Simulation summary

crystal & symmetry & case & functional & remark & result & measured \\
\hline
Sr3Pt2In2 & Pbcm & neutral In vacancy, site 4d at 0.36 0.9 0.25, In-rich & DFT-r2SCAN & - & formation enthalpy 1.61 eV & - \\
KNbO$_3$ & R$\bar{3}$ & - & DFT-r2SCAN & without LO-TO splitting & highest-frequency Γ mode without LO–TO splitting 788 1/cm & KNbO3 (orthorhombic perovskite, Amm2): highest zone-centre phonon = 602 cm⁻¹ (ceramic, 300 K, Raman scattering) \\
MgCuAgAl & F$\bar{4}$3m & - & DFT-r2SCAN & - & interband imaginary permittivity ε″ at 0.5 eV 20; interband imaginary permittivity ε″ at 0.75 eV 9.0; interband imaginary permittivity ε″ at 1 eV 11; interband imaginary permittivity ε″ at 1.25 eV 5.6; interband imaginary permittivity ε″ at 1.5 eV 6.1; interband imaginary permittivity ε″ at 2 eV 33 & - \\
Fe$_3$IrSi$_4$ & R3 & neutral $\mathrm{V_{Si}}$ (next to 5 Fe, 2 Ir and 6 Si), 32-atom host supercell & DFT-HSE06 & - & average DOS within approximately ±0.4 eV of the Fermi level 0.167 states/eV per atom; spin polarization near E$_F$ 11.45 %; net spin magnetization integrated over the cell 20.01 Bohr magnetons; largest atomic spin magnetic moment 2.449 Bohr magnetons & - \\
Sn4TeSe4 & I4/m & - & r2SCAN+rVV10 & - & average interband dielectric loss factor ε″ over the 800–2500 nm band 13 & - \\
Al8PAs7 & R3 & Si substituting for P, 1 in 4 & DFT-r2SCAN & doubtful: the k-mesh, or the interpolation on it, may be too coarse & net spin magnetization integrated over the cell 0.250 Bohr magnetons; largest atomic spin magnetic moment 0.046 Bohr magnetons & - \\
M'-type TmTaO$_4$ & - & (010) facet, terminated by 2 O over Tm & DFT-r2SCAN & 4f levels left out & average surface stress (f$_{xx}$ + f$_{yy}$)/2 (positive in tension) 1.6 N/m & - \\
LiLa2MnSe5 & Cmc21 & - & DFT-r2SCAN & - & 5d orbital population per La atom (occupied states) 1.8; 4f orbital population per La atom (occupied states) 0.2; normalized first moment of the occupied La 4f projected density of states about the VBM -1.57 eV; 3d orbital population per Mn atom (occupied states) 5.3; normalized first moment of the occupied Mn 3d projected density of states about the VBM -3.04 eV; 4p orbital population per Se atom (occupied states) 4.7 & - \\
Ag$_2$ZrCl$_6$ & R$\bar{3}$ & (0001) facet, 11.7 Å thick layer & HSE12s & - & surface EA 4.11 eV & - \\
AgIn$_6$Sn & P$\bar{1}$ & - & DFT-r2SCAN & - & heat of formation 0.04 eV/atom & - \\
CdZnTe2 & P3m1 & N on Te's site, site 1b at 1/3 2/3 0.85, in the growth that favours it most & r2SCAN+rVV10 with HSE06 band edges & - & formation energy at the VBM for charge state 0 2.82 eV; formation energy at the VBM for charge state -1 2.90 eV & - \\
C$_{14}$H$_{16}$CuN$_8$O$_{10}$ & P$\bar{1}$ & - & r2SCAN+rVV10 & - & effective density of states in the valence band at 300 K 2.4e+20 per cm³; energy offset ΔE to the next same-spin valence band 0.85 eV; E$_{VBM}$ − E$_{VBM}$(opposite spin) 0.19 eV & - \\